With AM05, we obtain for Ge substituting for Zn (site 1 of 2) in Zn3Ta2O8 [C2/c] (1 in 6) (remark: doubtful: it includes the strain energy of another functional's geometry) a substitution energy of 1.6 eV. With r2SCAN+rVV10, we obtain for DyGaTe [P-3m1, trigonal] a formation energy of -1.0 eV per atom. Calculations on Si2TeSe [R-3m, rhombohedral] with DFT (r2SCAN) yield a shear modulus of 51.5 GPa and a Young's modulus of 120 GPa. With DFT (r2SCAN), we obtain for Cl on O's site next to interstitial H in monoclinic ZrO2 [P21/c] a transition level above valence band (+4/+2) of -0.34 eV, a transition level above valence band (+2/0) of 3.04 eV and a transition level above valence band (0/-1) of 4.11 eV. With DFT (PBEsol), we obtain for silver(I) perrhenate [I-4, tetragonal] a static dielectric constant of 3. Calculations on Sc2NbCo5Si2 [P4/mbm, tetragonal] with DFT (r2SCAN) yield a states at the Fermi level per eV per atom of its element (Sc 3d) of 0.28, a states at the Fermi level per eV per atom of its element (Nb 4d) of 0.55, a states at the Fermi level per eV per atom of its element (Co 3d) of 0.26 and a states at the Fermi level per eV per atom of its element (Si 3p) of 0.17. Calculations on holes in LaAl(BO3)2 [R-3] with r2SCAN + SOC yield a Seebeck coefficient at 900 K (doping 1e+18 per cm³) of 881 μV/K, a Seebeck coefficient at 900 K (doping 1e+19 per cm³) of 682 μV/K, a Seebeck coefficient at 900 K (doping 1e+20 per cm³) of 484 μV/K and a Seebeck coefficient at 900 K (doping 1e+21 per cm³) of 285 μV/K. With r2SCAN shifted to the HSE06 gap, we obtain for CsNaGeF6 [Pbcm, orthorhombic] a refractive index at long wavelengths of 1.42, an electronic permittivity of 2.01, a refractive index at 589 nm of 1.42, a birefringence at long wavelengths of 0.004, a birefringence at 589 nm of 0.004 and a Abbe number of 100. With DFT (r2SCAN), we obtain for CaSiTeO6 [P312] a bulk modulus of 130 GPa. Calculations on CB electrons in C4H14O6P2Sn [P21/c, monoclinic] with r2SCAN + SOC yield a highest power factor over relaxation time (300 K) of 9.5 ×10¹⁰ W/(m K² s), a highest power factor over relaxation time (600 K) of 18 ×10¹⁰ W/(m K² s) and a highest power factor over relaxation time (900 K) of 20 ×10¹⁰ W/(m K² s). Calculations on C on the P site neighboring Cd on the In site in zinc-blende indium(III) phosphide [F-43m, cubic] with hybrid DFT (HSE06) (remark: C_P–Cd_In(+2) can rearrange into a lower defect; the host may rearrange around C_P–Cd_In(+2); C_P–Cd_In can rearrange into a lower defect) yield a transition level above valence band (+2/-1) of 0.13 eV and a transition level below conduction band (+2/-1) of 1.22 eV. Calculations on CsRuSe2 [C2/c, monoclinic] with r2SCAN+rVV10 yield a mean electron effective mass of 3.30 electron masses. Calculations on KAuO [I4/mmm, tetragonal] with DFT (r2SCAN) yield a density of 6.44 g/cm³, an energy above competing phases of -57 meV/atom and a cohesive energy of 3.33 eV/atom. Calculations on interstitial Li in alpha-gallium orthophosphate (in the growth that favours it most) with r2SCAN with HSE06 band edges (remark: further charges may be stable) yield a formation energy with Fermi level at valence band top (charge +1) of -3.31 eV and a formation energy with Fermi level at valence band top (charge 0) of 1.73 eV. Calculations on V3Se [I-42m, tetragonal] (+4.5% uniaxial strain along [001]) with DFT (r2SCAN) yield a lattice constant a of 9.455 Å, a lattice constant c of 4.950 Å, a density of 6.959 g/cm³, a mean distance to the nearest neighbour of 2.424 Å, a shortest distance from Se to its first shell of neighbours of 2.461 Å and a longest distance from Se to its first shell of neighbours of 2.537 Å. Calculations on the PbHfO3–SrHf0.75Sn0.25O3 heterointerface on SrHf0.75Sn0.25O3(001) with a dielectric-dependent hybrid + SOC yield a hole barrier from the first layer into the second of 1.370 eV, a computed first layer's gap of 3.558 eV and a computed second layer's gap of 6.666 eV. Calculations on holmium nickel borocarbide(101) [I4/mmm, tetragonal] (outermost layer Ni, subsurface B) with DFT (r2SCAN) yield a work function of 4.8 eV. With DFT (r2SCAN), we obtain for ScTi2Zn6 [P6/mmm, hexagonal] a states at the Fermi level per eV per atom of its element (Sc 3d) of 1.09, a states at the Fermi level per eV per atom of its element (Ti 3d) of 1.20 and a states at the Fermi level per eV per atom of its element (Zn 3d) of 0.017. With r2SCAN+rVV10, we obtain for C8H6Br4 [P-1] an energy above hull of 167 meV/atom, a cohesive energy of 4.52 eV/atom and a density of 2.74 g/cm³. With DFT (r2SCAN), we obtain for Ti2Si2O7 [C2/m] a mean linear thermal expansion at 300 K in the full quasi-harmonic approximation by r2SCAN of 3.6 10⁻⁶/K and a share of the positive part of the expansion at 300 K that modes with a negative Grüneisen parameter cancel, by r2SCAN of 13 %. In the lab, LiBa3Ru2O9 (P63/mmc) shows a volume of 13.65 Å³/atom (293 K, diffraction). With DFT (r2SCAN), we obtain for LiBa3Ru2O9 [Cmcm, orthorhombic] a volume of 14 Å³ per atom. With HSE12s, we obtain for HfPtPd2 [P4/mmm, tetragonal] a lowest optical phonon at the zone centre (negative if imaginary) of 99.66 cm⁻¹. Calculations on C12H12Dy2N2O16 [P-1, triclinic] with hybrid DFT (HSE06) (remark: 4f levels left out) yield a computed band gap of 4.9 eV. With hybrid DFT (HSE06), we obtain for BaCuScTe3 [P21/m, monoclinic] a computed least direct gap of 0.80 eV, a computed band gap with spin-orbit coupling of 0.64 eV and a computed least direct gap with spin-orbit coupling of 0.64 eV.